{"compound": "rhombohedral Hf6AlN", "space_group": "R-3", "method": "r²SCAN", "volume-normalized absorption cross section of a small nanosphere in water (400–700 nm) [μm²/μm³]": 15, "volume-normalized absorption cross section of a small nanosphere in water (700–1350 nm) [μm²/μm³]": 5.1}
{"compound": "Mg2ZnO3", "space_group": "P-3m1", "system": "electrons", "method": "HSE06 + spin-orbit coupling", "peak τ-scaled power factor σS²/τ at 300 K [×10¹⁰ W/(m K² s)]": 2.4, "peak τ-scaled power factor σS²/τ at 600 K [×10¹⁰ W/(m K² s)]": 6.6, "peak τ-scaled power factor σS²/τ at 900 K [×10¹⁰ W/(m K² s)]": 12}
{"compound": "orthorhombic K5TcO4F2", "space_group": "Amm2", "method": "r²SCAN", "mean local plus induced spin moment per Tc atom [Bohr magnetons]": 2}
{"compound": "BSe", "system": "nanosheet", "method": "r2SCAN+rVV10", "remark": "doubtful: it includes the strain energy of another functional's geometry", "enthalpy of formation [eV atom⁻¹]": -0.17}
{"compound": "tetragonal CaHfRh4Si4", "space_group": "P4/mmm", "method": "r²SCAN", "bulk modulus K [GPa]": 166}
{"compound": "gamma-TaNO", "method": "r2SCAN-L", "calculated minimum direct band gap [eV]": 2.612, "measured": "smallest direct gap = 2.59 eV (powder, optical)"}
{"compound": "orthorhombic BaZnOS", "space_group": "Cmcm", "method": "HSE06", "calculated VBM–CBM gap [eV]": 3.41, "measured": "optical gap = 3.9 eV (give or take 0.3, at an unstated temperature, by diffuse-reflectance spectroscopy)"}
{"compound": "312 MAX phase Ti3SnC2", "method": "r²SCAN", "density ρ [g/cc]": 5.97, "energy relative to competing phases [meV atom⁻¹]": -16, "E_coh [eV atom⁻¹]": 6.32, "total density of states (TDOS) at E_F [per eV per atom]": 0.33, "measured": "density = 5.95 g/cm³ (theoretical density from lattice parameters)"}
{"compound": "rhombohedral Bi6IrO12", "space_group": "R-3", "method": "HSE06", "calculated E_g^dir [eV]": 1.23, "density ρ [g/cc]": 10.14, "energy relative to competing phases [meV atom⁻¹]": 88}
{"compound": "hexagonal CsPuO2(CO3)", "space_group": "P63/mmc", "method": "r2SCAN+U", "volume [Å^3/atom]": 17.0}
{"compound": "hexagonal Ba2Ag3Sn6", "space_group": "P-62m", "method": "r²SCAN", "occupation n_5p per Ba atom": 6.0, "DOS-weighted average of E − E_F over occupied Ba 5p states [eV]": -14.10, "occupation n_4d per Ag atom": 9.8, "DOS-weighted average of E − E_F over occupied Ag 4d states [eV]": -5.37, "occupation n_5s per Sn atom": 1.6, "DOS-weighted average of E − E_F over occupied Sn 5s states [eV]": -7.22}
{"compound": "orthorhombic K3AgTe4", "space_group": "Immm", "method": "r2SCAN+rVV10", "occupation n_3p per K atom": 6.0, "DOS-weighted average of E − E_F over occupied K 3p states [eV]": -14.35, "occupation n_4d per Ag atom": 9.8, "DOS-weighted average of E − E_F over occupied Ag 4d states [eV]": -4.74, "occupation n_5s per Te atom": 1.9, "DOS-weighted average of E − E_F over occupied Te 5s states [eV]": -10.82}